Calculated properties

CaF2-type PtAl2, under 1.5 GPa by AM05 → min. optical phonon freq. at Γ (imag. as negative) 248.9 cm⁻¹
LiGa2 (Fm-3m) by r2SCAN → min. optical phonon freq. at Γ (imag. as negative) 105.3 cm⁻¹
NbMoN2 (P63/mmc) by PET-OMat-S (machine-learned potential) → min. optical phonon freq. at Γ (imag. as negative) 126.3 cm⁻¹
NiCu2Al (F-43m) by EAM (force field) → min. optical phonon freq. at Γ (imag. as negative) 168.9 cm⁻¹
AgCuPt (F-43m) by EAM (force field) → min. optical phonon freq. at Γ (imag. as negative) 134.9 cm⁻¹
CsCl-type LaHg (Pm-3m), (001) biaxial strain, ε = +3% by PBEsol → min. optical phonon freq. at Γ (imag. as negative) 76.47 cm⁻¹
ordered AlP0.5As0.5 (P3m1), uniaxial strain ε = -2% along [0001] by PBEsol → min. optical phonon freq. at Γ (imag. as negative) 78.13 cm⁻¹, orientationally averaged electronic relative permittivity ε_r,∞ 8.941
SiTi3N2 (Amm2) by PBEsol → min. optical phonon freq. at Γ (imag. as negative) 122.1 cm⁻¹
ordered PbSe0.5Te0.5 (R-3m) by PBE → min. optical phonon freq. at Γ (imag. as negative) 26.77 cm⁻¹
SnSi5 (P3m1) by LDA → min. optical phonon freq. at Γ (imag. as negative) 70.01 cm⁻¹
antifluorite Rb2Se (Fm-3m), (001) biaxial strain, ε = -0.75% by PBEsol → min. optical phonon freq. at Γ (imag. as negative) 78.24 cm⁻¹
ZnO (F-43m), (001) biaxial strain, ε = +1.5% by PBEsol → min. optical phonon freq. at Γ (imag. as negative) 366.9 cm⁻¹, mean phonon thermal conductivity κ_ph at a temperature of 300 K 51.87 W/(m K), phonon thermal conductivity κ_ph in the plane normal to c at room temperature 51.48 W/(m K), κ_l,avg (300 K, no isotope scattering) 57.84 W/(m K); vs experiment: unstrained ZnO (P63mc): thermal conductivity 54 W/(m K) (300 K, handbook value); unstrained ZnO (wurtzite, P63mc): thermal conductivity 60 W/(m K) (in the basal plane)
In2GaAs3 (P-3m1) by PBEsol → min. optical phonon freq. at Γ (imag. as negative) 41.64 cm⁻¹
Ta2MoN3 (P-6) by MACE-MPA-0 (machine-learned potential) → min. optical phonon freq. at Γ (imag. as negative) 53.27 cm⁻¹
delta′-NbN (P63/mmc) by r2SCAN → min. optical phonon freq. at Γ (imag. as negative) 172.7 cm⁻¹, ρ_ab (phonon-limited, 300 K) 19.65 uOhm cm, phonon contribution to the c-axis resistivity at room temperature 15.68 uOhm cm, electron-phonon mass enhancement parameter λ 0.184, electron mean free path at room temperature 15.45 nm; vs experiment: NbN (fcc, Fm-3m): resistivity 78 μΩ cm; NbN (phase not stated): resistivity 78 μΩ cm, electron–phonon coupling constant 0.95 (femtosecond pump-probe reflectivity)
C15 TaV2 (Fd-3m) by PET-MAD-S 1.6 (machine-learned potential) → min. optical phonon freq. at Γ (imag. as negative) 146.3 cm⁻¹